Computed values

formula, space group, theory, remark, estimated energy of Ce³⁺'s lowest 4f-5d absorption [eV]
KBa₃CaB₃N₆, R-3m, "r2SCAN+U ΔSCF, scaled to measurement", -, 2.42
Cs4BaCaH8, Cmmm, "PBEsol ΔSCF, scaled to measurement", in a strongly distorted host, 1.99